Calculations on tetragonal BaCdSi (I4_1md, no. 109) with PBEsol, harmonic yield an upper bound over lower bound of the lowest phononic bandgap from DFT-PBEsol (taken as 1 without a gap) of 1.65, an E_ZPE from PBEsol phonons of 22.2 meV atom⁻¹, a PBEsol vibrational entropy S_vib at 298 K of 129.3 J/(mol K) and a constant-volume heat capacity at 298 K (PBEsol, harmonic approximation) of 72.3 J/(mol K).
Calculations on tetragonal Pt2CuZn (P4/mmm, no. 123) (element: Zn) with PBEsol, harmonic yield an upper bound over lower bound of the lowest phononic bandgap from DFT-PBEsol (taken as 1 without a gap) of 1, an E_ZPE from PBEsol phonons of 26.6 meV atom⁻¹, a PBEsol vibrational entropy S_vib at 298 K of 148.4 J/(mol K), an average Zn vibrational frequency (PBEsol) of 172 cm⁻¹, a mean force constant of Zn (PBEsol) of 121 N/m and a one-dimensional root mean square displacement of zinc atoms at 0 K (PBEsol) of 0.0414 Å.
Calculations on tetragonal BaTl2In2 (I4/mmm, no. 139) (element: Ba) with PBEsol, harmonic yield an upper bound over lower bound of the lowest phononic bandgap from DFT-PBEsol (taken as 1 without a gap) of 1.33, an E_ZPE from PBEsol phonons of 13.6 meV atom⁻¹, a PBEsol vibrational entropy S_vib at 298 K of 275.0 J/(mol K), a constant-volume heat capacity at 298 K (PBEsol, harmonic approximation) of 123.0 J/(mol K), an average Ba vibrational frequency (PBEsol) of 55 cm⁻¹ and a one-dimensional root mean square displacement of barium atoms at 298 K (PBEsol) of 0.179 Å.
With PBEsol, harmonic, we obtain for Cs2AgInCl6 double perovskite (Fm-3m, no. 225) an upper bound over lower bound of the lowest phononic bandgap from DFT-PBEsol (taken as 1 without a gap) of 1.09, an E_ZPE from PBEsol phonons of 20.0 meV atom⁻¹, a PBEsol vibrational entropy S_vib at 298 K of 467 J/(mol K), a constant-volume heat capacity at 298 K (PBEsol, harmonic approximation) of 242 J/(mol K) and an octahedral tilt mode frequency (PBEsol, negative if imaginary) of 36 cm⁻¹.
Calculations on thortveitite-type In2Si2O7 with PBEsol, harmonic yield an upper bound over lower bound of the lowest phononic bandgap from DFT-PBEsol (taken as 1 without a gap) of 1.02, an E_ZPE from PBEsol phonons of 82.1 meV atom⁻¹ and a PBEsol vibrational entropy S_vib at 298 K of 191 J/(mol K).
Experiment gives RbF (Fm-3m) a standard entropy of 75.3 J/(mol K) (rock-salt, 298 K) and a heat capacity of 50.2 J/(mol K) (283 K). Calculations on rock-salt RbF with PBEsol, harmonic yield an upper bound over lower bound of the lowest phononic bandgap from DFT-PBEsol (taken as 1 without a gap) of 1.2, an E_ZPE from PBEsol phonons of 23.4 meV atom⁻¹, a PBEsol vibrational entropy S_vib at 298 K of 81.2 J/(mol K) and a constant-volume heat capacity at 298 K (PBEsol, harmonic approximation) of 48.2 J/(mol K).
Calculations on tetragonal HoPd4Au2Hg (I4/mmm, no. 139) with PBEsol, harmonic yield an upper bound over lower bound of the lowest phononic bandgap from DFT-PBEsol (taken as 1 without a gap) of 1, an E_ZPE from PBEsol phonons of 21.1 meV atom⁻¹, a PBEsol vibrational entropy S_vib at 298 K of 335.2 J/(mol K) and a constant-volume heat capacity at 298 K (PBEsol, harmonic approximation) of 194.4 J/(mol K).
With PBEsol, harmonic, we obtain for orthorhombic HfZr4Sb4 (Cmcm, no. 63) an upper bound over lower bound of the lowest phononic bandgap from DFT-PBEsol (taken as 1 without a gap) of 1, an E_ZPE from PBEsol phonons of 25.8 meV atom⁻¹, a PBEsol vibrational entropy S_vib at 298 K of 335.7 J/(mol K) and a constant-volume heat capacity at 298 K (PBEsol, harmonic approximation) of 215.1 J/(mol K).
With PBEsol, harmonic, we obtain for monoclinic KTaS3 (Cc, no. 9) (element: K) an upper bound over lower bound of the lowest phononic bandgap from DFT-PBEsol (taken as 1 without a gap) of 1.04, an E_ZPE from PBEsol phonons of 33.7 meV atom⁻¹, a PBEsol vibrational entropy S_vib at 298 K of 185.5 J/(mol K), an average K vibrational frequency (PBEsol) of 82 cm⁻¹, a mean force constant of K (PBEsol) of 17 N/m and a one-dimensional root mean square displacement of potassium atoms at 0 K (PBEsol) of 0.0776 Å.
Experiment gives LiCoO2 (R-3m) a standard entropy of 52.44 J/(mol K) (298.15 K, adiabatic calorimetry) and a heat capacity of 71.56 J/(mol K) (298.15 K, adiabatic calorimetry). Calculations on O2-LiCoO2 (element: Li) with PBEsol, harmonic yield an upper bound over lower bound of the lowest phononic bandgap from DFT-PBEsol (taken as 1 without a gap) of 1, an E_ZPE from PBEsol phonons of 76.8 meV atom⁻¹, a PBEsol vibrational entropy S_vib at 298 K of 54.0 J/(mol K), a constant-volume heat capacity at 298 K (PBEsol, harmonic approximation) of 71.6 J/(mol K), an average Li vibrational frequency (PBEsol) of 345 cm⁻¹ and a one-dimensional root mean square displacement of lithium atoms at 298 K (PBEsol) of 0.115 Å.
Calculations on orthorhombic Mg2VN3 (Cmc2_1, no. 36) with PBEsol, harmonic yield an upper bound over lower bound of the lowest phononic bandgap from DFT-PBEsol (taken as 1 without a gap) of 1.03, an E_ZPE from PBEsol phonons of 79.1 meV atom⁻¹, a PBEsol vibrational entropy S_vib at 298 K of 91.2 J/(mol K) and a constant-volume heat capacity at 298 K (PBEsol, harmonic approximation) of 105.0 J/(mol K).
With PBEsol, harmonic, we obtain for hexagonal KCdP (P-6m2, no. 187) (element: K) an upper bound over lower bound of the lowest phononic bandgap from DFT-PBEsol (taken as 1 without a gap) of 1.77, an E_ZPE from PBEsol phonons of 25.9 meV atom⁻¹, a PBEsol vibrational entropy S_vib at 298 K of 121.2 J/(mol K), an average K vibrational frequency (PBEsol) of 100 cm⁻¹, a mean force constant of K (PBEsol) of 24 N/m and a one-dimensional root mean square displacement of potassium atoms at 0 K (PBEsol) of 0.068 Å.
With PBEsol, harmonic, we obtain for cubic Ra2Pt (Fm-3m, no. 225) an upper bound over lower bound of the lowest phononic bandgap from DFT-PBEsol (taken as 1 without a gap) of 1, an E_ZPE from PBEsol phonons of 10.6 meV atom⁻¹ and a PBEsol vibrational entropy S_vib at 298 K of 178.2 J/(mol K).
With PBEsol, harmonic, we obtain for YMn7O12 (Im-3) an upper bound over lower bound of the lowest phononic bandgap from DFT-PBEsol (taken as 1 without a gap) of 1, an E_ZPE from PBEsol phonons of 62.2 meV atom⁻¹ and a PBEsol vibrational entropy S_vib at 298 K of 390 J/(mol K).
Calculations on orthorhombic LuPtSn (Pnma, no. 62) (element: Sn) with PBEsol, harmonic yield an upper bound over lower bound of the lowest phononic bandgap from DFT-PBEsol (taken as 1 without a gap) of 1.18, an E_ZPE from PBEsol phonons of 20.4 meV atom⁻¹, a PBEsol vibrational entropy S_vib at 298 K of 131.7 J/(mol K), an average Sn vibrational frequency (PBEsol) of 146 cm⁻¹, a mean force constant of Sn (PBEsol) of 168 N/m and a one-dimensional root mean square displacement of tin atoms at 0 K (PBEsol) of 0.0354 Å.
Calculations on cubic BeCo2O4 (Fd-3m, no. 227) with PBEsol, harmonic yield an upper bound over lower bound of the lowest phononic bandgap from DFT-PBEsol (taken as 1 without a gap) of 1, an E_ZPE from PBEsol phonons of 89.8 meV atom⁻¹ and a PBEsol vibrational entropy S_vib at 298 K of 75.6 J/(mol K).